Task: estimate the r²SCAN+U result for ZnGaCrO4 [Imma].
Answer: magnetic moment 0.0 μB per atom

Q: What does HSE06 give for trigonal RbK2Nb3O9 [P3m1] (remark: doubtful: it includes the strain energy of another functional's geometry)?
A: The energy of mixing from KNbO3 and RbNbO3 in the R3m structure is 2.386 meV/atom.

Task: estimate the r2SCAN result for rhombohedral Pd3AuSb8 [R-3].
Answer: electrons per atom (filled shells, Pd 4d) 9.2, band centre from the Fermi level (filled shells, Pd 4d) -3.96 eV, electrons per atom (filled shells, Au 5d) 9.5, band centre from the Fermi level (filled shells, Au 5d) -5.54 eV, electrons per atom (filled shells, Sb 5s) 1.7 and band centre from the Fermi level (filled shells, Sb 5s) -9.41 eV

Task: estimate the r2SCAN result for U4Re7Si6 [Im-3m].
Answer: highest phonon frequency 376 cm-1, mean phonon frequency 203 cm-1, Debye temperature of the mean phonon frequency 390 K, widest phonon gap 129 cm-1, zero point energy 37.8 meV/atom and isochoric specific heat at 298 K 0.159 J/(g K)

Q: What does r2SCAN give for trigonal Mo2SeS3 [P3m1]?
A: The powder d is 12.0 pm/V, the largest d with pump and harmonic polarised alike is 23.4 pm/V and the Miller ratio is 0.009 pm/V.

Task: estimate the HSE06 + SOC result for the interface of In0.0625Al0.5625Ga0.375As with GaAs, strained to GaAs (001).
Answer: electron barrier from the first layer into the second -0.317 eV, hole barrier from the first layer into the second -0.294 eV, theoretical first layer's gap 1.915 eV and theoretical second layer's gap 1.304 eV

Task: estimate the r²SCAN+U result for monoclinic chromium(III) tantalate [P2/c].
Answer: Neel temperature 16 K, mean field temperature 26 K, Curie Weiss temperature 12 K, magnon bandwidth 7.5 meV, fastest magnon speed 0.97 km/s and slowest magnon speed 0.74 km/s

Task: estimate the r²SCAN+rVV10 result for orthorhombic TlTaSe3 [Pnma] (remark: has imaginary modes; without LO-TO splitting).
Answer: highest zone-center phonon 280 cm⁻¹

Task: estimate the Stillinger-Weber (force field) result for monoclinic Cd4Hg2Se5Te [Cm].
Answer: volume 29 Å³ per atom

Task: estimate the rSCAN result for alpha-germanium(II) telluride [R3m].
Answer: theoretical band gap 0.6 eV
Experiment gives GeTe (R3m) a band gap of 0.6 eV (distorted rock salt).

Task: estimate the r²SCAN + SOC result for triclinic C14H20BClFeOSn [P-1].
Answer: valence spin splitting 0.00 meV, valence spin splitting coefficient α 0.00 eV Å, conduction spin splitting 0.00 meV and conduction spin splitting coefficient α 0.00 eV Å

Task: estimate the r2SCAN result for orthorhombic CaMg6Cu6 [Immm].
Answer: bulk modulus 69 GPa

Q: What does HSE06 give for triclinic RbPbSbBr5Cl [P1] (remark: doubtful: the cells may differ in a second way, such as a distortion that only some of them made, so their differences needn't come from the stated change)?
A: The mean distance from Cl to its 2 nearest neighbours is 2.834 Å and the mean distance from Br to its 2 nearest neighbours is 2.945 Å.

Q: What does r²SCAN + SOC give for rhombohedral CuGaTeSe [R3m] (remark: The undoped crystal's own electrons and holes change the coefficient by 10 μV/K or more up to 10²⁰ per cm³ at 300 K, up to 10²¹ at 600 K and up to 10²¹ at 900 K, and the second set's often at heavier doping and lower temperature too. Those values, of which some even have their sign reversed, hang on the overlap, and on giving electrons and holes the same relaxation time. r2SCAN can close a real gap. HSE06 gives these bands no gap)?
A: The undoped conductivity over relaxation time (300 K) is 46 ×10¹⁸ per Ω m s, the undoped conductivity over relaxation time (600 K) is 54 ×10¹⁸ per Ω m s and the undoped conductivity over relaxation time (900 K) is 63 ×10¹⁸ per Ω m s.

Q: What does r2SCAN give for Ce6Mg23Ge [Fm-3m]?
A: The colour CIELAB (L*) is 82, the colour CIELAB (a*) is 1, the colour CIELAB (b*) is -3 and the colour CIELAB (C*) is 3.

Q: What does r²SCAN+rVV10 with HSE06 band edges give for a Te-on-Zn antisite defect (Te_{Zn}) in monoclinic Zn3TeSe2 [Cc] (4a position with (x, y, z) = (0.03, 0.41, 0.02))?
A: The transition level above valence band (-1/-2) is 1.92 eV and the transition level below conduction band (-1/-2) is 0.36 eV.